Crystal & Symmetry & System & Functional & Volume [Å³/atom] & experiment \\
\hline
fluorite CdF₂ & Fm3̄m & spin polarisation off & r2SCAN+rVV10 & 12.9 & CdF2 (Fm-3m): volume = 13.03 Å³/atom (diffraction) \\
In3Ga4Sn2 & P-1 & - & DFT-r2SCAN & 24.0 & - \\
orthorhombic Cd₄MgS₂Se₃ & Imm2 & - & DFT (LDA) & 25.9 & - \\
orthorhombic BiAg₅Pd₆ & Immm & - & DFT-r2SCAN & 16.7 & - \\
hexagonal Pt₂NiMg₃Y₃ & P6̄2m & - & DFT-r2SCAN & 20.8 & - \\
Ba3Pb2Sn2Ge2 & P-1 & - & r2SCAN+rVV10 & 33.5 & - \\
WN2 & Fd-3m & - & DFT-r2SCAN & 25.6 & WN2 (R-3m): volume = 13.18 Å³/atom (diffraction) \\
La2ZnGa3Al4 & P-4m2 & - & DFT-r2SCAN & 20.3 & - \\
tetragonal AlZn₂CuTe₄ & I4̄2m & - & HSE06+D3 & 26.9 & - \\
TaWMo2Se8 & Imm2 & - & r2SCAN+D3(BJ) & 20.9 & - \\
Nb2Ti2GeSi & P4mm & - & DFT (LDA) & 15.4 & - \\
Sr3Y2Sb4 & Pmc21 & - & r2SCAN+rVV10 & 34.0 & - \\
rhombohedral Cu₂MgTe₂ & R3̄m & - & DFT-r2SCAN & 22.0 & - \\
orthorhombic Al₃TaTi₂ & Cmmm & - & DFT-PBEsol & 15.9 & - \\
hexagonal MoN & P6₃/mmc & at 1.5 GPa & DFT-PBEsol & 9.8 & MoN (P63mc) at ambient pressure: volume = 10.01 Å³/atom (diffraction) \\
monoclinic NiSbP & Cc & - & DFT-r2SCAN & 18.9 & - \\
tetragonal WHf₅ & P4/mmm & - & optB86b-vdW & 20.7 & - \\
Pb3P2Se6 & P-3 & - & DFT-PBEsol & 27.8 & - \\
LaY3Si4 & Pm & Amm2 order with 39% unlike pairs & r2SCAN+D3(BJ) & 22.4 & - \\
tetragonal Cu₂Ag₂Pt₃ & I4mm & - & DFT-PBEsol & 14.4 & - \\
orthorhombic Zn₉Au₁₁Cu₄ & Cmmm & - & DFT-r2SCAN & 15.3 & - \\
orthorhombic AgPt₅Sc₆ & Immm & - & DFT-r2SCAN & 18.0 & - \\
orthorhombic Be₄ZnSe₅ & Cmc2₁ & - & r2SCAN+rVV10 & 18.1 & - \\
monoclinic InB₃N₄ & Cm & - & DFT-HSE06 & 8.6 & - \\
BaLaFe2O5 & P4/mmm & - & DFT-r2SCAN & 13.6 & - \\
Eu2O2(SO4) & C2/c & - & DFT-PBEsol & 12.2 & volume = 12.36 Å³/atom (diffraction) \\
monoclinic TiZnAs₂O₆ & Pm & - & DFT-r2SCAN & 13.6 & - \\
GaBiTe2 & R-3m & - & DFT-PBEsol & 29.7 & - \\
orthorhombic Ca₃SiO & Imma & - & DFT-r2SCAN & 20.7 & Ca3SiO (Pnma): volume = 20.98 Å³/atom (diffraction) \\
trigonal ThTe₂ & P3̄m1 & - & HSE06+D3 & 36.9 & - \\
monoclinic NpSeBr₉ & P2₁/m & - & r2SCAN+rVV10 & 33.3 & - \\
rhombohedral As₂SSe₂ & R3̄m & - & rev-vdW-DF2 & 22.2 & - \\